First-principles data

At the DFT-r2SCAN level, orthorhombic GaNd₃O₆ (Cmc2₁, no. 36) shows a B/G of 2.44, a longitudinal acoustic velocity of 5.65 km s⁻¹, a vt of 2.91 km s⁻¹, a mean sound speed of 3.26 km s⁻¹, a Debye temperature θD of 394 K and a theoretical minimum κL of 1.1 W/m-K.

According to DFT-r2SCAN, tetragonal ordered ZnSn₀.₅Ge₀.₅P₂ (I-4, no. 82) has a dimensionless Fröhlich coupling strength for electrons of 0.137, an electron-polaron binding energy Eb of 5.9 meV, an electron polaron mass of 0.25 m0, a Fröhlich coupling constant α for holes of 0.183 and a hole-polaron binding energy Eb of 7.8 meV.

At the r2SCAN with HSE06 band edges level, an I_Se center in orthorhombic silver hexaselenohypodiphosphate (Ag₂PSe₃) (P2₁2₁2₁, no. 19) (Wyckoff position 4a at (0.21, 0.88, 0.74), chemical potentials most favourable to the defect) shows a midgap formation energy of 1.75 eV.

According to DFT-r2SCAN, rhombohedral B₆CaO₁₈Sr₆Zr (R-3, no. 148) has a dimensionless Fröhlich coupling strength for electrons of 8.68 and an effective longitudinal optical phonon frequency of 54 meV.

According to r2SCAN+D4, trigonal HSbSi (P-3m1, no. 164) has a modulus of rigidity (G) of 18 GPa and a Young's modulus of 42 GPa.

At the PET-OMAD-S (machine-learned potential) level, rhombohedral OsTi (R-3m, no. 166) shows a volume of 14.3 Å³ per atom. As measured, OsTi (Pm-3m) has a volume of 14.61 Å³/atom (diffraction).

At the DFT-r2SCAN level, tetragonal lutetium pyrogermanate (Lu₂Ge₂O₇) (P4₁2₁2, no. 92) (evaluated at temperature T = 600 K) shows a frequency at which the normalised accumulated lattice thermal conductivity for 100 nm crystallites reaches 50% of 57 cm⁻¹ and a frequency at which the normalised accumulated lattice thermal conductivity for 100 nm crystallites reaches 90% of 119 cm⁻¹.

According to r2SCAN+U, Ni3Cr2V(PO4)6 (R3) has a maximum ρλ over the transport axes of 206 ×10⁻¹⁶ Ω m² and a spin polarisation of the current of 100 %.

At the r2SCAN shifted to the HSE06 gap level, K4TlPu3O12 (Fmmm) shows a long-wavelength refractive index of 2.34, an electronic part of the relative permittivity (εel) of 5.47, a real refractive index (589 nm) of 2.50, a birefringence Δn at long wavelengths of 0.070, a birefringence at a wavelength of 589 nm of 0.491 and a lowest photon energy with direct absorption coefficient α_dir ≥ 1 μm⁻¹ of 1.66 eV.

At the r2SCAN+rVV10 level, Ba3GeSe4 (Pm) shows a hole effective mass along the b axis of 1.6 m0, a m* of holes at 15° from the a-axis of 2.1 m0 and a hole effective mass at 15° from the normal to the ab plane of 5.9 m0.

At the r2SCAN+U level, trigonal CoF₆HgNi (P-31c, no. 163) shows an EFG asymmetry parameter η at the Ni site of 0.00, a Co-site Vzz of 10.1 ×10²¹ V/m² and an EFG asymmetry parameter η at the Co site of 0.00.

At the DFT-r2SCAN level, a random alloy of Fe0.25Mn0.75B4 (Pnnm) shows an average magnitude of the local Fe spin moment (atomic spheres) of 0.12 Bohr magnetons and an average magnitude of the local Mn spin moment (atomic spheres) of 0.68 Bohr magnetons.

According to r2SCAN+U and HSE06, VSF3 (P21/c) has an ε(0) of 6.8.

At the DFT-PBEsol level, tetragonal Cs₃FH₂ (I4/mmm, no. 139) shows a compression modulus of 14 GPa.

At the DFT-r2SCAN level, orthorhombic As₄Ca₃Ni₄ (Immm, no. 71) shows a C11 of 200 GPa, a C12 of 34.0 GPa, a C13 of 77.1 GPa, a C22 of 130 GPa, a C23 of 59.6 GPa and a C33 of 166 GPa.

According to DFT-r2SCAN, Zr3PdPt2Al3 (P-62m) has a ΔEf of -1.03 eV/atom.

According to DFT-r2SCAN, monoclinic FeIr₅ (Cm, no. 8) has a Fe 3d PDOS per atom integrated over occupied states of 6.5, an occupied Fe 3d band center relative to the Fermi level of -3.48 eV, an Ir 5d PDOS per atom integrated over occupied states of 7.9 and an occupied Ir 5d band center relative to the Fermi level of -3.94 eV.

According to r2SCAN + SOC, monoclinic CaSiF₆·2H₂O (P2₁/c, no. 14) has a hole-band spin splitting of 0.00 meV, a VB spin-splitting coefficient α of 0.00 eV Å, a spin splitting of the conduction band of 0.00 meV and a k-linear conduction-band spin-splitting coefficient of 0.00 eV Å.

At the DFT-r2SCAN level, monoclinic F₄GaTl (C2/c, no. 15) shows a Tl-site Vzz of -5.73 ×10²¹ V/m², an EFG asymmetry parameter η at the Tl site of 0.37, a Ga-site Vzz of -7.51 ×10²¹ V/m², an EFG asymmetry parameter η at the Ga site of 0.14, an unsigned quadrupole coupling constant (QCC) of Ga of 31.0 MHz and a max. NQR freq. (Ga) of 15.6 MHz.

According to DFT-HSE06, Li2CuHgF6 (P21/c) has a maximum absolute site-projected moment within Cu spheres of 0.82 Bohr magnetons.

At the r2SCAN + SOC level, holes in Ba4Te2SeS (P2/m) shows a thermoelectric power at 600 K and a carrier density of 1e+18 cm⁻³ of 567 uV/K, a thermoelectric power at 600 K and a carrier density of 1e+19 cm⁻³ of 372 uV/K, a thermoelectric power at 600 K and a carrier density of 1e+20 cm⁻³ of 202 uV/K and a thermoelectric power at 600 K and a carrier density of 1e+21 cm⁻³ of 94 uV/K.

According to r2SCAN+rVV10, monoclinic BrClSeSn₂ (P2/c, no. 13) has an energy above hull (E_hull) of 100 meV per atom, a cohesive energy of 3.20 eV/atom, a mass density of 4.55 g/cm^3 and a formation energy per atom including spin-orbit coupling of -0.704 eV/atom.

At the r2SCAN+U level, monoclinic Ce₂Cl₄S (C2/c, no. 15) shows an energy above hull (E_hull) of 5 meV per atom and a mass density of 4.15 g/cm^3.

At the DFT-r2SCAN level, a neutral B interstitial in Ti3Ir (Fm-3m) (32-atom cell, Ir-rich) shows an E_f of 0.41 eV.